CaCl6K2Mn (R-3); r2SCAN+U+rVV10; V/N 26.6 Å^3/atom
BaCuFS (P4/nmm), F_i, growth conditions most conducive to defect formation; r2SCAN with HSE06 band edges (remark: further charges may be stable); E_form at the VBM (q = -1) 2.01 eV
La2MgSc (P4/mmm); DFT (r2SCAN); ρλ figure of merit along the worst transport axis 16.9 ×10⁻¹⁶ Ω m²
F6HgLi2Mg (P4/mmm); r2SCAN+D3(BJ); V/N 15.3 Å^3/atom
OTi6 (P-31m); DFT (r2SCAN); cell length a 5.103 Å; lattice parameter c 4.726 Å; ρ 4.723 g/cm3; mean nearest-neighbour (NN) spacing 2.088 Å; shortest bond length from O to its first coordination sphere 2.088 Å; longest O bond length in the first coordination shell 2.088 Å; vs measured: a = 5.13, c = 4.74 Å (diffraction)
Cr5V3 (Cmmm); DFT (r2SCAN); ρ 6.68 g/cm3
MgMnO2 (Fd-3m); hybrid DFT (HSE06); theoretical band gap Eg 3.58 eV
AgAlLaPb2 (I-4m2); WC; mean density of states in a window of roughly ±0.2 eV centred on EF 0.396 states/eV per atom